DFT results

| compound | symmetry | case | theory | result | experiment |
|---|---|---|---|---|---|
| In₂O | #164 | - | HSE06+D3 | volume 18.2 Å³ per atom | - |
| Sr₂Cd₃O₅ | #160 | - | DFT (r2SCAN) | density 5.83 g/cm³; energy above competing phases 92 meV/atom; cohesive energy 3.96 eV/atom | - |
| RbKAu2 | Fm-3m | - | hybrid DFT (HSE06) | theoretical band gap 0.00 eV | - |
| ThCr2Si2-type YIr₂Si₂ | - | - | r2SCAN+rVV10 | share of sunlight that a flat surface absorbs 47 %; ratio of the second-greatest to the greatest of the three principal plasma energies 0.70; mean absorption of a small sphere in water from 400 to 700 nm 17.8 μm² per μm³ | - |
| USc2Zr2Pt5 | Cmcm | - | DFT (r2SCAN) | largest atomic moment 2.00 μB; magnetisation 0.00 T; size of the spin polarisation at Fermi level 0.0 %; lead of parallel spins over the best other order -10 meV per magnetic atom | - |
| SrAu₂ | #74 | spin polarisation off | DFT-PBE | formation energy -0.74 eV per atom | - |
| Si2(CN2)N2 | P42/m | - | DFT (r2SCAN) | magnetic moment 0.00 μB per atom | - |
| K₅Br₇ | #12 | - | r2SCAN+rVV10 | formation energy -1.62 eV per atom | - |
| Nb₂NiSi₂ | #8 | - | DFT (r2SCAN) | density 6.88 g/cm³; energy above competing phases 77 meV/atom; cohesive energy 6.06 eV/atom; states at Fermi level 0.46 per eV per atom | - |
| Sr₇Ni₂O₁₂ | #155 | - | hybrid DFT (HSE06) | volume 14.3 Å³ per atom | - |
| Li2SrGeS4 | I-42m | - | DFT (r2SCAN) | theoretical band gap 2.56 eV | band gap = 3.75 eV (powder, optical absorption edge) |
| LaRu₂Si₂ | #139 | - | DFT (r2SCAN) | resistivity times mean free path, ρλ (along c) 10.31 10⁻¹⁶ Ω m² | - |